Simulation summary

compound & symmetry & system & theory & remark & result & observed \\
\hline
antimony trisulfide & - & 2D slab, +1.6% uniaxial strain along the shortest lattice vector & r2SCAN & - & resulting in-plane strain in the transverse direction -0.969 % & - \\
YSc$_3$O$_6$ & P2$_1$/m, No. 11 & - & r2SCAN & - & shortest Sc–O distance 2.04 Å; shortest Y–O distance 2.31 Å & - \\
Ca5As3 & P63/mcm & (0001) surface, ending in half a plane of Ca over Ca3As3 & r2SCAN+rVV10 & - & specific surface energy 0.8 J/m² & - \\
TaPtAl & I4mm & - & r2SCAN & - & shortest Pt–Al distance 2.61 Å; shortest Ta–Al distance 2.80 Å & - \\
γ-germanium nitride & Fd$\bar{3}$m, No. 227 & - & r2SCAN+rVV10 & - & elastic shear modulus 183 GPa; Young's modulus 443 GPa & shear modulus = 188 GPa (laser ultrasonics) \\
clinopyroxene CaMgGe$_2$O$_6$ & - & La$_{Ca}$, in the growth limit that most favours this defect & r2SCAN with HSE06 band edges & - & defect formation energy of the +1 charge state for E$_F$ at the valence band edge -3.10 eV & - \\
CdZnSi2As4 & I-4 & - & r2SCAN & - & powder d$_{eff}$ 96.9 pm/V; maximum SHG coefficient d for parallel pump and harmonic polarizations 132 pm/V; Miller coefficient 0.089 pm/V & - \\
NaScNb(PO$_4$)$_3$ & R3c, No. 161 & - & r2SCAN & - & Sc quadrupolar coupling magnitude 3.08 MHz; maximum scandium nuclear quadrupole resonance (NQR) frequency 0.660 MHz; V$_{zz}$(Nb) -1.97 ×10²¹ V/m²; asymmetry parameter η of the Nb EFG tensor 0.00; Nb quadrupolar coupling magnitude 15.3 MHz; maximum niobium nuclear quadrupole resonance (NQR) frequency 2.55 MHz & - \\
Rb$_3$CdNi$_2$F$_9$ & P$\bar{3}$m1, No. 164 & - & r2SCAN+U & - & antiferromagnetic-to-paramagnetic transition temperature 58 K; magnetic ordering temperature in the mean-field approximation 113 K; T$_{CW}$ -126 K; magnon bandwidth 28 meV; maximum spin-wave velocity 10 km s⁻¹; minimum spin-wave velocity 6.8 km s⁻¹ & - \\
PaAsSe & P4/nmm, No. 129 & - & mBEEF & - & computed bandgap 0.0 eV & - \\
Ni3Pt2 & P4mm & - & r2SCAN & - & D$_{calc}$ 14.84 g/cm³; energy above the convex hull of competing phases 46 meV per atom; cohesion energy 5.13 eV per atom; DOS(E$_F$) 1.10 per eV per atom & - \\
LaSc$_3$O$_6$ & Imm2, No. 44 & biaxial ε$_∥$ = +0.5%, (010) plane & PBEsol & - & electron band mass 1.71 mₑ & - \\
Co$_2$NiAl$_4$ & R$\bar{3}$m, No. 166 & - & r2SCAN & metallic, and in good metals electrons carry most of the heat & K/μ 1.58; longitudinal wave velocity 7.43 km s⁻¹; transverse speed of sound 4.35 km s⁻¹; v$_m$ 4.82 km s⁻¹; Debye temperature θ$_D$ 616 K; minimum lattice thermal conductivity 1.6 W m-1 K-1 & - \\
ZnGaON & Pca2$_1$, No. 29 & Li$_{Zn}$, assuming phase equilibrium with the bulk decomposition products & r2SCAN with HSE06 band edges & further charges may be stable & formation energy (E$_F$ = E$_g$/2) 1.84 eV & - \\
LaYGa & Pnma, No. 62 & - & r2SCAN & - & d ln M/d ln V 0.86; bulk modulus of elasticity 50.5 GPa & - \\
4H-silicon carbide & - & nearest-neighbor N$_{i}$–P$_{C}$ pair & HSE06 & - & metastable trap level E$_t$ − E$_v$ (+2/+1) 1.07 eV; metastable trap depth E$_c$ − E$_t$ (+2/+1) 2.07 eV; metastable trap level E$_t$ − E$_v$ (+1/0) 0.75 eV; metastable trap depth E$_c$ − E$_t$ (+1/0) 2.39 eV & - \\
parawollastonite (CaSiO3) & P21/c & N on O's site, site 4e at 0.27 0.12 0.39 & r2SCAN with HSE06 band edges & - & 300 K emission peak width (FWHM) for capture of a CBM electron by the 0 charge state 0.85 eV & - \\
BaSr5As3 & R-3 & - & r2SCAN & the magnetic order is undecided & highest magnetic moment on any atom 0.12 μB; saturation magnetisation μ_0M_s 0.05 T; modulus of the electron spin polarization P(E$_F$) 58 % & - \\
Y$_5$CuTe$_4$ & I4/m, No. 87 & - & HSE06 & - & computed bandgap 0.0 eV & - \\
RbCa(CO3)F & P-62m & - & r2SCAN & - & Fröhlich α (electrons) 4.49; polaron binding energy for electrons 191 meV; polaronic electron mass 1.8 mₑ; Fröhlich polaron coupling constant for holes 13.2; ⟨ħω_LO⟩ 40 meV & - \\
glassy P$_{0.13}$Se$_{0.24}$S$_{0.63}$ & - & - & r2SCAN+rVV10 & a learned potential made the glass & material density 2.574 g/cm³; Young's modulus 10.404 GPa; average number of nearest neighbors per atom 2.126; mean bond length 2.154 Å; per-atom formation energy 0.020 eV per atom & - \\
IrVSe$_4$ & Cm, No. 8 & - & HSE06 & - & computed lowest direct bandgap 0.65 eV; computed fundamental gap including spin–orbit effects 0.49 eV; computed E$_g$^dir (with SOC) 0.60 eV & - \\
La$_6$Si$_7$Br$_3$ (011) & Pmmn, No. 59 & top layer Br, then Si & r2SCAN & - & vacuum work function 3.3 eV & - \\
LaPdAgAl2 & P4/nmm & - & r2SCAN & - & K$_0$ 89 GPa & - \\
CuCd(SeO$_3$)$_2$ & P2$_1$/c, No. 14 & - & rev-vdW-DF2 & - & atomic volume 14 A^3/atom & volume = 14.13 Å³/atom (293 K, diffraction) \\
Au$_4$SnP$_{10}$ & R3m, No. 160 & - & r2SCAN & - & dip position in the reflection spectrum 670 nm; R$_{min}$ at the reflectivity dip 40 % & - \\
Mg$_2$ZnSi (010) & Amm2, No. 38 & 5.8 Å slab & HSE06 & - & vacuum work function 4.1 eV & - \\
Ta2WMo & F-43m & - & HSEsol & - & average DOS within approximately ±0.2 eV of the Fermi level 0.633 states/eV per atom; Fermi velocity averaged over the Fermi surface 7.673 10⁵ m/s & - \\
ZnGa$_{1.75}$Al$_{0.25}$O$_4$ & Fd$\bar{3}$m, No. 227 & random solid solution & r2SCAN & - & mixing enthalpy 2.4 meV per atom; symmetric Margules parameter W 0.076 eV per shared site; D$_{calc}$ 6.00 g/cm³; V/V$_{Vegard}$ − 1 0.0 % & - \\
Ca$_2$CuFeO$_3$S & - & (100)-oriented slab, thickness of about 8 Å, with substitution of the outermost Fe by Al & PBEsol & - & average nearest-neighbor distance ⟨d$_{NN}$⟩ 2.054 Å; thickness between the outermost atoms 6.229 Å; d$_{NN}$ between a substituted site and the rest of the film 1.748 Å & - \\
Sr$_2$SnS$_3$F$_2$ & Pnma, No. 62 & for T = 300 K & r2SCAN & - & size of cubic forces relative to harmonic forces in per cent for classical thermal motion 20; four-phonon percentage of the total scattering rate of heat-carrying phonons 7; wave-like tunneling share of κ$_L$ in percent 12 & - \\
YCuTe2 & P-421m & - & HSE06 & - & computed bandgap 1.4 eV & YCuTe2 (low-temperature trigonal, P-3m1): band gap = 0.6 eV (ceramic) \\